DFT results

## Li2AuSn (space group F-43m), at 16 GPa
LDA results
volume: 13.9 Å³ per atom
expt.: Li2AuSn (F-43m) at ambient pressure: volume = 16.68 Å³/atom (diffraction)

## cubic Y<sub>4</sub>Cd<sub>3</sub>Hg (space group Im-3m)
PBEsol results
volume: 24.9 Å³ per atom

## rock-salt SrTe (space group Fm-3m)
PBEsol results
volume: 36.2 Å³ per atom

## LiAl3Sb2Te2 (space group P-4m2)
r2SCAN+rVV10 results
volume: 29.3 Å³ per atom